DFT results

Within r2SCAN+D3(BJ), rhombohedral ZnCdMg₂O₄ (R3m) is found to have a computed smallest direct gap of 2.111 eV. alpha-SnO (P4/nmm) (+1.2% [001]/[110] shear strain) was studied in HSE06+D3(BJ), where its computed smallest direct gap equals 2.602 eV. Measurements on unstrained SnO (P4/nmm) find a smallest direct gap of 2.27 eV. Within HSE, rhombohedral ZrS₂ (R3̄m) is found to have a computed smallest direct gap of 2.408 eV. MgGeSe2 (P63mc) was studied in r2SCAN+rVV10, where its computed smallest direct gap equals 2.139 eV. Within r2SCANh, orthorhombic ZnMg₂O₃ (Immm) is found to have a computed smallest direct gap of 5.242 eV. rhombohedral Ga₃In₂P₃As₂ (R3m) was studied in DFT-LDA (remark: doubtful: the gap is so narrow that the bands may be crossed or inverted), where its computed smallest direct gap equals 0.075 eV. rhombohedral CdK₄Cl₆ (R3̄c) (-3% (0001) biaxial strain) was studied in revM06, where its computed smallest direct gap equals 7.097 eV. Within LDA+SOC, trigonal SnTi₂HfC₄ (P3m1) is found to have a computed smallest direct gap of 0.783 eV. Within GGA-PBEsol, SrAl2C2 (P-3m1) is found to have a computed smallest direct gap of 1.300 eV. tetragonal Ca₅Se₄Te (I4/m) was studied in sX-LDA, where its computed smallest direct gap equals 2.996 eV. monoclinic Tl₂GeSeTe (P2₁/m) was studied in SCAN+rVV10, where its computed smallest direct gap equals 0.671 eV. Within HSE, monoclinic SnCuYS₃ (P2₁/m) is found to have a computed smallest direct gap of 2.325 eV and a hole mass (harmonic mean over directions) of 0.640 m_e. a (111)-oriented cubic Cs₂PoAt₆ surface (Fm3̄m) (d_slab = 6.9 Å) was studied in HISS, where its computed smallest direct gap equals 2.391 eV. orthorhombic CdSbP (I2₁2₁2₁) was studied in HSE, where its computed smallest direct gap equals 1.444 eV. monoclinic C₂H₆Zn (P2₁/c) was studied in PBEsol+D3(BJ), where its computed smallest direct gap equals 4.419 eV. Within HSE, a (010)-oriented rhombohedral SnGeSeTe surface (R3m) (d_slab = 4.2 Å) is found to have a computed smallest direct gap of 1.412 eV. Within r²SCAN, monoclinic In₂Au₂Se₃S (Pm) is found to have a computed smallest direct gap of 2.200 eV. Within MGGAC, monoclinic La₄S₂TeSeH₄ (C2/m) (-1.5% (010) biaxial strain) is found to have a computed smallest direct gap of 2.690 eV. Within GLLB-SC, monoclinic ZnPb₃STe₂Se (Pm) (-2.4% [001] uniaxial strain) is found to have a computed smallest direct gap of 1.557 eV. tetragonal Hg₂CdMgSe₄ (I4̄2m) (+1.6% [100] uniaxial strain) was studied in HSE, where its computed smallest direct gap equals 1.050 eV, its energy relative to the unstrained cell equals 0.626 meV/atom and its uniaxial stress, positive in tension equals 0.448 GPa. Within GGA-PBEsol, triclinic HgZn₅S₆ (P1) is found to have a computed smallest direct gap of 1.303 eV. AgGaTe2 (I-42d) (-2.25% uniaxial strain along [110]) was studied in GW (G0W0 from HSE06), where its computed smallest direct gap equals 1.448 eV. Experimentally, unstrained AgGaTe2 (I-42d) has a band gap of 1.36 eV. Within HSE, monoclinic AuCs₅Cl₄ (C2/m) is found to have a computed smallest direct gap of 4.099 eV. Within DFT-LDA, tetragonal Zn₂SSe (I4̄2d) (+1% (110) biaxial strain) is found to have a computed smallest direct gap of 1.293 eV.